r2SCAN+rVV10 predicts that orthorhombic Cs$_{3}$ReO$_{5}$ (Cmcm) has a density of 5.86 g/cm³, an energy above competing phases of -116 meV/atom and a cohesive energy of 4.76 eV/atom. DFT-HSE06 gives a 2D form of CrSiTe$_{3}$ (chromium silicon tritelluride) (in-plane strain: +1%, biaxial) an electron affinity of 4.3 eV. HSE06@PBE gives tetragonal Zn$_{2}$HgSSe$_{2}$ (I$\bar{4}$m2) a calculated smallest direct gap of 1.380 eV. DFT-HSE06 gives orthorhombic Ca$_{2}$MgPN (Ima2) a calculated least direct gap of 2.08 eV. r2SCAN+rVV10 gives rhombohedral Zn$_{8}$(ClO$_{4}$)(NO$_{3}$)$_{15}$ (R3) a Young's modulus of 27 GPa. DFT-PBE gives Ti2Li (I4/mmm) a density of states within about 0.2 eV of the Fermi level of 0.773 states/eV per atom and a mean Fermi velocity of 3.009 10⁵ m/s. DFT-r2SCAN predicts that ScCoB2 (Pnma) has a bulk modulus of 202 GPa. DFT-r2SCAN predicts that LiRhAs (P63/mmc) has a density of 7.25 g/cm³, a cohesive energy of 3.83 eV/atom and a states at Fermi level of 0.46 per eV per atom. DFT-r2SCAN predicts that hexagonal CsLiW$_{3}$O$_{9}$ (P$\bar{6}$m2) has a volume of 13 Å³/atom. HSEsol gives TlCaBr3 (Cmcm) a calculated least direct gap of 4.59 eV, a density of 5.07 g/cm³ and an energy above competing phases of -7 meV/atom. DFT-r2SCAN predicts that the orthorhombic Nb$_{3}$Os$_{2}$CuSn$_{3}$(010) surface (Imm2) (different surface termination) (remark: may be polar) has a surface energy of 2.0 J/m2. DFT-r2SCAN gives orthorhombic Ca$_{2}$Tb$_{3}$GeSi$_{2}$ (Cmcm) (remark: 4f moments left out) a largest atomic moment of 0.07 μB, a magnetisation of 0.05 T, a size of the spin polarisation at Fermi level of 14 % and a lead of parallel spins over the best other order of 27 meV per magnetic atom. DFT (LDA) gives cubic SiC$_{7}$ (P$\bar{4}$3m) a calculated band gap of 2.8 eV. r2SCAN+rVV10 gives triclinic Hg$_{3}$SeS$_{3}$ (P1) a formation energy of -0.2 eV/atom. DFT-PBE gives orthorhombic EuMgSi (Pnma) a largest atomic moment of 6.76 μB, a magnetisation of 1.15 T, a size of the spin polarisation at Fermi level of 99 % and a lead of parallel spins over the best other order of 24 meV per magnetic atom. As measured, it has an ordered moment of 6.74 μB (for Eu, 5.5 K, neutron powder diffraction) and a saturation moment per atom of 2.3 μB (powder, 3 K, vibrating sample magnetometry). HSE06@PBE predicts that orthorhombic Ga$_{3}$PAs$_{2}$ (Imm2) ([010], [100] shear strain component = +2.25%) has a calculated band gap of 1.7 eV. DFT-r2SCAN gives hexagonal Sr$_{4}$Pt$_{4}$GeP$_{3}$ (P$\bar{6}$m2) a calculated band gap of 0.0 eV. DFT-PBE predicts that stannite copper cadmium tin selenide (I$\bar{4}$2m) has a calculated band gap of 0.0 eV. Measurements on it find a band gap of 0.96 eV (tetragonal). DFT-r2SCAN gives monoclinic Fe$_{4}$AsP (Pm) a density of 7.37 g/cm³, an energy above competing phases of 70 meV/atom, a cohesive energy of 4.29 eV/atom and a states at Fermi level of 0.41 per eV per atom. DFT-PBE predicts that tetragonal GaAl$_{2}$P$_{3}$ (I$\bar{4}$m2) has a calculated band gap of 1.6 eV. DFT-r2SCAN predicts that Au (Fm-3m) (at 3 GPa) has a density of states within about 0.2 eV of the Fermi level of 0.268 states/eV per atom and a mean Fermi velocity of 14.34 10⁵ m/s. DFT-r2SCAN predicts that Na21Ba5B24 (P4/mmm) (wavelength: 800, thickness: 10) has a least plasma energy over polarisations of 0.22 eV, a ratio of the second-greatest to the greatest of the three principal plasma energies of 1, a reflectance at 800 nm of 89 %, a plasmonic quality −ε1/ε2 at 800 nm of 5.43, a lightness L* of 73 and a redness a* of 18. DFT-r2SCAN predicts that AuCu3-type YPt$_{3}$ (+1% biaxial strain parallel to (001)) has a density of states within about 0.2 eV of the Fermi level of 0.676 states/eV per atom, a mean Fermi velocity of 4.178 10⁵ m/s, a Drude plasma energy (mean over directions) of 4.999 eV, a Drude plasma energy (in the basal plane) of 4.932 eV, a Drude plasma energy (along c) of 5.129 eV and a resistivity times mean free path, ρλ (mean over directions) of 11.06 10⁻¹⁶ Ω m². r2SCAN+U gives monoclinic SrLa$_{3}$ZnNiO$_{8}$ (Cm) a density of 6.71 g/cm³.